Calculations on I-43m Pd16S7(110) on Cmcm SnSe(010) with r²SCAN+rVV10 yield a shortest distance across the interface of 2.45 Å and an interface dipole potential step ΔV of 0.969 eV.
Calculations on ScNi₂Pt₂Au in Imm2, No. 44 ((001)-plane biaxial strain: +1.6%) with r²SCAN yield an a of 4.941 Å, a lattice parameter b of 5.376 Å, a lattice parameter c of 6.853 Å, a density of 13.67 g/cc, a mean NN distance of 2.592 Å and a shortest bond length from Sc to its first coordination sphere of 2.857 Å.
With r²SCAN, we obtain for Sr₂AlTaO₆ in R3̄, No. 148 (remark: without LO-TO splitting) an ω_max(Γ) of 868 1/cm.
With PBEsol, we obtain for wurtzite ZnS in P6₃mc, No. 186 (shear strain of +2.25% between the [11̄00] and [0001] directions) (remark: without LO-TO splitting) an ω_max(Γ) of 338 1/cm. As measured, unstrained ZnS (F-43m) has a highest zone-centre phonon of 277 cm⁻¹ (Raman scattering at room temperature).
Calculations on BaAu₂SbSe₄ in I222, No. 23 with r²SCAN+rVV10 yield a Ba-site Vzz of -4.45 ×10²¹ V/m², a Ba-site field-gradient asymmetry parameter of 0.95, a magnitude of the Ba quadrupole coupling constant of 25.4 MHz, a Ba NQR frequency ν_NQR (highest line) of 14.5 MHz, a Sb-site Vzz of 1.93 ×10²¹ V/m² and a Sb-site field-gradient asymmetry parameter of 0.63.
Calculations on a-La₁₅.₃Si₁₄.₆Y₃.₆Ti₂.₉O₆₃.₅ with HSE06 (remark: a learned potential made the glass) yield a theoretical electronic gap counting tail states of 5.218 eV.
Calculations on the (20-23) surface of LaCuSi in P63/mmc with PBEsol yield a surface energy of 1.27 J m-2.
With r²SCAN+rVV10, we obtain for Y₆GeSb₃Se₂ in C2/m, No. 12 a Drude plasma frequency of 3.05 eV, a √⟨v_F²⟩ of 7.13 ×10⁵ m/s, a figure of merit ρ0λ of 38.2 ×10⁻¹⁶ Ω m², a smallest intraband plasma frequency of 2.99 eV, a maximum plasma frequency of 3.14 eV and a figure of merit ρλ along the optimal transport axis of 35.6 ×10⁻¹⁶ Ω m².
Calculations on AuScO2 in R-3m with OFR2 yield an average volume per atom of 13.7 Å^3/atom.
With r²SCAN+rVV10, we obtain for ordered BaTe₀.₅S₀.₅ in R3̄m, No. 166 an incompressibility of 38 GPa.
Calculations on arsenopyrite-type FeAsSe with r²SCAN yield a density of 7.40 g/cc, a ΔE vs. competing phases of 82 meV per atom and an atomization energy per atom of 3.56 eV per atom. In experiments on it, the density is 7.24 g/cm³ (arsenopyrite type, 298 K, X-ray density).
With r²SCAN+U, we obtain for ordered Ba₀.₅Ca₀.₅CoF₄ in P1̄, No. 2 a highest lattice vibrational frequency of 489 1/cm, a highest zone-centre LO frequency of 488 1/cm, a mean phonon frequency of 237 1/cm, a Debye temp. (from avg. phonon frequency) of 456 K, a widest phononic band gap of 0 1/cm and a zero-point energy correction of 44.2 meV per atom.
With r²SCAN+rVV10, we obtain for palladium(001) bonded to lanthanum gallate (120) (remark: this method failed a lab check: a work of adhesion's change between two substrates) a W_sep of 1.37 J m-2, a work of adhesion (limited to the metal's work of cohesion) of 1.37 J m-2 and a contact angle (CA) of 110 deg.
Calculations on a-GeAsTeSe (atomic ratio Ge:As:Te:Se = 50:14:26:10) with r²SCAN with HSE06's shift (remark: a learned potential made the glass; this method failed a lab check: Tauc gap, between like materials) yield a theoretical band gap energy by the Tauc method of 0.382 eV.
With r²SCAN with spin–orbit coupling, we obtain for MgNiRh₁₄ in P4/mmm, No. 123 a μ₀M_spin of 0.15 T.
With r²SCAN+rVV10, we obtain for SbSCl₉ in R3̄m, No. 166 a CBM effective mass of 4.10 m0.